a-O45.45Si36.36N18.18, O_i, mean over sites, Fermi level at the valence band's top, against O2 molecules | DFT-HSE06 (remark: this method failed its lab check in oxides; a learned potential made the glass; HSE06 spreads holes too much in silica) | ΔH_f of the defect, charge state 0 -0.27 eV | ΔH_f of the defect, charge state -1 2.60 eV | ΔH_f of the defect, charge state -2 4.96 eV
gadolinium scandium oxide (GdScO3) (space group Pnma, no. 62) | r2SCAN+rVV10 | crystal cohesive energy 7.28 eV atom⁻¹
RbMgRhCl6 (space group P312, no. 149) | r2SCAN+SOC | bandgap (r2SCAN, SOC included) 2.24 eV
LaCuZn (space group Pnma, no. 62) | DFT-r2SCAN | interband contribution to ε_2 at 3 eV 8.1 | interband contribution to ε_2 at 5 eV 5.1
B32 LiIn | AM05 | lattice constant a 6.792 Å; vs measured: a = 6.786 Å
Ba4Zr3O10 (space group I4/mmm, no. 139), Dy_Ba, site 4e at 0 0 0.3 | r2SCAN with HSE06 band edges (remark: further charges may be stable; 4f levels left out) | transition level ε(0/+) measured from the VBM 4.68 eV | transition level ε(0/+) measured down from the CBM 0.00 eV
Y3Zn2In (space group P4/mmm, no. 123) | DFT-r2SCAN | modulus of elasticity in shear 36.2 GPa | Young's modulus 91.5 GPa | ν 0.26 | D_calc 5.94 g/cc | bulk modulus −V(∂P/∂V) 64.6 GPa | universal anisotropy index A^U 1.1
GeSi2O6 (space group C2/c, no. 15) | DFT-r2SCAN | Frohlich constant for electrons 1.86 | stabilisation energy of the electron polaron 167 meV | polaron effective mass m*_p (electron) 0.79 m₀ | hole Fröhlich parameter α_h 4.40 | binding energy E_pol of a hole polaron 412 meV | polaron mass for holes 11 m₀
SrMgTe2 (space group R-3m, no. 166) | DFT-PBEsol | minimum optical phonon frequency ω_min at the Γ point (imaginary modes negative) 82.11 cm⁻¹ | relative permittivity ε_r (electronic contribution, averaged over directions) 7.428 | isotropically averaged refractive index n(λ → ∞) 2.725 | signed birefringence (n_ε − n_ω) 0.029
SrTaAsO6 (space group P312, no. 149) | DFT-r2SCAN | electron density-of-states effective mass 0.74 m₀ | conduction band effective density of states N_c at 300 K 1.6e+19 cm^-3 | ΔE to next CB 2.20 eV | m_h* 8.2 m₀ | hole density-of-states effective mass 15 m₀ | N_v at 300 K 1.4e+21 cm^-3
CaY2SnO6 (space group R3) | DFT-r2SCAN | pressure derivative of the band gap 42.4 meV/GPa | calculated dE_g/d ln V -5.67 eV | calculated direct-gap volume deformation potential a_V -5.93 eV | bulk modulus −V(∂P/∂V) 134 GPa
tristrontium dinitride (Sr3N2) (space group R-3c, no. 167) | DFT-HSE06 | calculated smallest valence-to-conduction band separation at the same k-point 1.15 eV | calculated band gap including spin-orbit coupling 1.01 eV
ZrTi6Bi6 (space group P6/mmm) | DFT-r2SCAN | Fermi-level density of states g(E_F) in the presence of SOC 0.41 per eV per atom
Fm-3m NdS(100) on Im-3m W(110) | r2SCAN+rVV10 | work of separation (WoS) 1.85 J m-2 | shortest distance across the interface 2.93 Å | work function difference (NdS minus W) -2.45 eV
gadolinium disilicate (Gd2Si2O7) (space group C2/m, no. 12) | rigid-ion Morse (force field) | minimum optical phonon frequency ω_min at the Γ point (imaginary modes negative) 92.55 cm⁻¹
Zr2PtS2Se4 (space group P3m1, no. 156) | r2SCAN+rVV10 | harmonic mean of the directional hole effective masses 0.301 m₀
Mo13O33 (space group P1, no. 1) | r2SCAN+U | N_v at 300 K 1.3e+20 cm^-3 | spacing between the uppermost valence band and the next one of like spin 0.11 eV | absolute energy difference between the majority- and minority-spin VBMs 0.14 eV
MgSc2Ag (space group Fm-3m, no. 225) | DFT-HSE06 | calculated E_g 0.00 eV
ScWF6 (space group R-3, no. 148) | DFT-HSE06 | calculated E_g 3.79 eV
cubic SrF2(111)/hexagonal BaAgSb(0001) | r2SCAN+rVV10 | work of separation (WoS) 0.288 J m-2 | shortest distance across the interface 2.66 Å | interface dipole potential 0.0195 eV
o-MgB12C2, at 600 K | DFT-r2SCAN | lattice thermal conductivity 17 W m-1 K-1 | lattice contribution to thermal conductivity in the isotopically pure limit 19 W m-1 K-1 | phonon thermal conductivity for a grain size of 100 nm 12 W m-1 K-1 | lattice contribution to the thermal diffusivity 3.9 mm²/s | volumetric specific heat at constant volume 4.44 MJ/(m³ K) | specific-heat-weighted anharmonic phonon linewidth in percent of frequency 0.70
Cs2Mg2PSb (space group P4mm, no. 99) | PET-MAD-S 1.6 (machine-learned potential) | minimum optical phonon frequency ω_min at the Γ point (imaginary modes negative) 54.99 cm⁻¹ | lattice thermal conductivity (κ_xx + κ_yy + κ_zz)/3 at 300 K 1.776 W m-1 K-1 | phonon thermal conductivity perpendicular to the c-axis at 300 K 2.326 W m-1 K-1 | c-axis component of the lattice thermal conductivity tensor at 300 K 0.675 W m-1 K-1 | isotropic average of the lattice thermal conductivity tensor at 300 K in the absence of isotopic disorder 1.793 W m-1 K-1
Ge2TeS2 (space group Cc) | r2SCAN, of the electrons alone, at long wavelengths | n_max − n_min 0.569 | optical index n 2.528
V3Rh (space group Immm, no. 71) | DFT-r2SCAN | formation energy per atom -0.29 eV atom⁻¹
CuBrCl (space group Cmc2_1, no. 36) | r2SCAN+rVV10 | formation energy per atom -0.61 eV atom⁻¹
orthorhombic ScAlN2(110) [wurtzite (10-10)]/tetragonal InGaP2(100) [zincblende (110)] | r2SCAN+rVV10 with HSE06 band edges | valence band discontinuity ΔE_v (positive if higher in ScAlN2) -1.40 eV | conduction band discontinuity ΔE_c (positive if higher in ScAlN2) 1.03 eV
ScVIr5SnB2 (space group Pmc2_1, no. 26) | DFT-r2SCAN | modulus of elasticity in shear 117 GPa | Young's modulus 302 GPa
Rh3ZnGa2 (space group P4/mmm, no. 123) | PET-OMat-S (machine-learned potential) (remark: without LO-TO splitting) | maximum zone-center phonon frequency (no LO-TO splitting) 233 cm⁻¹
Ag4Bi2O5 (space group Pnna, no. 52), (100) facet, terminated by O over Ag, from the bulk band edges | DFT-r2SCAN | valence band maximum below the vacuum level 6.26 eV
GeSnO3 (space group R-3, no. 148) | DFT-PBEsol | bulk elastic modulus 34 GPa
Na4ZnBr6 (space group Cc) | r2SCAN+rVV10 | energy above the hull (EAH) 60 meV atom⁻¹ | cohesive energy 2.90 eV atom⁻¹ | D_calc 3.19 g/cc
Na2Sn(OH)6 (space group R-3), holes | r2SCAN+SOC (remark: The holes are so heavy that they may hop rather than move in bands, which the calculation assumes) | (S²σ/τ)_max at T = 300 K 14 ×10¹⁰ W/(m K² s) | (S²σ/τ)_max at T = 600 K 13 ×10¹⁰ W/(m K² s) | (S²σ/τ)_max at T = 900 K 13 ×10¹⁰ W/(m K² s)